Computed values

At the r²SCAN level, ErCuIn in P-62m, hexagonal (remark: 4f levels left out) shows a calculated band gap of 0.00 eV. At the HSE level, CsBaN3O6 in R3, rhombohedral shows a calculated band gap of 4.37 eV. According to r²SCAN+D3(BJ)-ATM, HfPt2Se6 in R-3, rhombohedral has a calculated band gap of 1.07 eV. At the HSE level, CaHgI4 in P2/m, monoclinic shows a calculated band gap of 2.10 eV. At the HSE level, MgZr2O5 in Cmcm, orthorhombic shows a calculated band gap of 6.03 eV. According to HSE, CsKMnBr4 in P2_1/m, monoclinic has a calculated band gap of 4.73 eV. At the LDA level, Lu2Pt3PdGa2 in P3m1, trigonal shows a calculated band gap of 0.00 eV. At the TASK level, ordered Mg0.25Hg0.25Zn0.5Se in P-4m2, tetragonal ((001) biaxial strain, ε = -3%) shows a calculated band gap of 1.97 eV. At the HSE level, C5H11NO5 in Cc, monoclinic shows a calculated band gap of 6.93 eV. At the HSE level, Na2MgGeTe4 in I-42m shows a calculated band gap of 0.97 eV. At the GW (G₀W₀@r²SCAN) level, Zn2Ge2As3P in C2 shows a calculated band gap of 1.37 eV. At the HSE level, Cs2SbCl6 in I4_1/amd, tetragonal shows a calculated band gap of 0.16 eV. At the HSE level, ordered BaIrAl3.5In0.5 in P2/m, monoclinic shows a calculated band gap of 0.00 eV. According to AM05, NaLuO2 in P63/mmc has a calculated band gap of 3.52 eV. According to DD-r²SCANH with spin-orbit coupling, Ca3PbSe4 in R-3m, rhombohedral has a calculated band gap of 2.51 eV. In the lab, RhAsS (phase not stated) shows a band gap of 1.2 eV. At the DD-RSH-CAM level, RhAsS in P2_13, cubic shows a calculated band gap of 1.83 eV. According to LDA, Hf3GeO in Cmcm has a calculated band gap of 0.00 eV. At the HSE level, CuMnIrO6 in C2/c, monoclinic shows a calculated band gap of 1.48 eV. At the HSE level, YFeTeO6 in P-31c, trigonal shows a calculated band gap of 3.87 eV. At the r²SCAN level, IrVO5 in C2/c, monoclinic shows a calculated band gap of 0.00 eV. According to HSE, Rb2BiPuO6 in Fm-3m, cubic has a calculated band gap of 2.08 eV. According to HSE, ordered CuGeAs0.5P1.5 in C2, monoclinic has a calculated band gap of 0.00 eV. At the HSE level, ordered Ga1.75Al0.25O3 in P-1, triclinic shows a calculated band gap of 4.38 eV. At the r²SCAN0 level, Er8AuAl7O24 in P-1, triclinic (remark: 4f levels left out) shows a calculated band gap of 3.58 eV. According to SCAN0, ordered HgSn0.5Ge0.5P2 in I-4, tetragonal has a calculated band gap of 1.43 eV. According to EV93, TaNiGa in Cmcm, orthorhombic ((010) biaxial strain, ε = -2%) has a calculated band gap of 0.00 eV. According to GGA-PBEsol, SrNi3 in R-3m has a calculated band gap of 0.00 eV. At the HSE level, ScAlN2 in I41/amd (at 8 GPa) shows a calculated band gap of 2.06 eV. At the r²SCAN level, MoRh4Ir in Cmmm, orthorhombic shows a calculated band gap of 0.00 eV. When BaIn2O4 (P21/c) is measured, the band gap is 2.8 eV (monoclinic, powder, diffuse reflectance). According to r²SCANh, BaIn2O4 in P2_1/c, monoclinic (using the r²SCAN-relaxed structure) has a calculated band gap of 2.60 eV. According to HSE, NaAmNb4O12 in I4/mmm, tetragonal has a calculated band gap of 2.23 eV. At the HSE level, Li4Sr3Ge2N6 in C2/m shows a calculated band gap of 3.33 eV.